Simulation summary

Crystal & Symmetry & System & Functional & Remark & Result & lab value \\
\hline
SrGa2Ge2O8 & P21/c & Sr vacancy, in the growth that favours it most & r2SCAN with HSE06 band edges & further charges may be stable & formation energy at the VBM for charge state +2 4.83 eV; formation energy at the VBM for charge state +1 5.52 eV; formation energy at the VBM for charge state 0 6.35 eV; formation energy at the VBM for charge state -1 6.79 eV; formation energy at the VBM for charge state -2 9.08 eV & - \\
rhombohedral Ca7SBr12 & R-3 & - & r2SCAN+rVV10 shifted to the HSE06 gap & - & direct absorption edge (α = 1 μm⁻¹) 5.68 eV; theoretical blueshift of the absorption onset from the bandgap 0.21 eV; direct absorption edge (α = 10 μm⁻¹) 5.97 eV; 589 nm absorption coefficient due to k-conserving transitions 0.00 per μm; ideal solar cell efficiency for a 0.5 μm thick absorber with direct absorption only 0.0 % & - \\
C6H12 & P21/c & at 3 GPa & r2SCAN+D3(BJ) & - & volume 6.2 Å^3/atom & C6H12 (P21/c) at ambient pressure: volume 8.02 Å³/atom (110 K, diffraction) \\
tetragonal Li2EuGeSe4 & I-42m & - & DFT (r2SCAN) & - & shear modulus G 21 GPa; elastic modulus 54 GPa & - \\
Ru(0001) coating on Mg-terminated KMgF3(001) & - & - & r2SCAN+rVV10 & this method failed a lab check: a work of adhesion's change between two substrates & work of separation 0.60 J/m^2; W_ad (capped at 2γ_metal) 0.60 J/m^2; Young–Dupré contact angle 145 ° & - \\
monoclinic RuRh5B4 (ruthenium rhodium boride) & C2/m & - & DFT (r2SCAN) & - & shear modulus G 104 GPa; elastic modulus 276 GPa; Poisson's ratio ν 0.32; mass per unit volume 9.86 g/cm³; bulk modulus −V(∂P/∂V) 259 GPa; universal anisotropic index 0.60 & - \\
Y3Ga0.75Al0.25C & Pm-3m & statistically disordered mixed crystal & DFT (r2SCAN) & - & formation enthalpy -0.59 eV/atom & - \\
rhombohedral Ni2GaSbO6 & R3 & temp. 600 K & r2SCAN+U & - & frequency ω at which the normalized cumulative κ_L of 100 nm grains reaches 50% 98 cm-1; frequency ω at which the normalized cumulative κ_L of 100 nm grains reaches 90% 227 cm-1 & - \\
monoclinic IrOsSbTeS2 & P2_1 & spin-unpolarized & r2SCAN+rVV10 & - & theoretical minimum direct energy gap 0.83 eV & - \\
orthorhombic In2O3 (indium oxide) & Cmc2_1 & biaxially strained by -3% in the (001) plane & GW (G₀W₀@HSE06) & - & theoretical minimum direct band gap 3.525 eV & unstrained In2O3 (cubic bixbyite, Ia-3): optical gap 3.75 eV \\
rhombohedral SrTiF6 (strontium titanium fluoride) & R-3m & - & DFT (r2SCAN) & - & frequency of the lowest Γ-point optical mode (negative values denote imaginary frequencies) -47.12 cm-1; relative permittivity ε_r (electronic contribution, averaged over directions) 2.518; isotropically averaged refractive index n(λ → ∞) 1.587 & - \\
film of CdSe(110) [F-43m] on K2Se3(100) [Cmc2_1] & - & - & r2SCAN+rVV10 & - & work of separation 0.554 J/m^2; minimum interfacial distance 2.69 Å; interface dipole barrier 0.584 eV & - \\
hexagonal CrH & P63/mmc & - & DFT (PBE) & - & polycrystalline shear modulus G 160 GPa; isotropic Young's modulus 395 GPa; effective isotropic Poisson ratio 0.236; c11 434 GPa; c12 167 GPa; c13 142 GPa & - \\
Ba2ZrFeO6 & Fm-3m & - & DFT (r2SCAN) & - & volume 13.4 Å^3/atom & - \\
triclinic Zn8Be8Ge16PN31 & P1 & - & B3LYP & - & theoretical band gap in the presence of spin-orbit coupling 3.38 eV; mass per unit volume 5.38 g/cm³; energy above the convex hull of competing phases 103 meV atom⁻¹ & - \\
CsRbSnTe3 & P-1 & 119Sn Mössbauer spectrum & r2SCAN+rVV10 & - & Sn Mössbauer shift δ (w.r.t. CaSnO3 or SnO2) 1.75 mm/s; Sn Mössbauer ΔE_Q -1.01 mm/s; principal EFG component V_zz at the Sn site 10.7 ×10²¹ V/m²; Sn quadrupolar asymmetry parameter η_Q 0.93 & - \\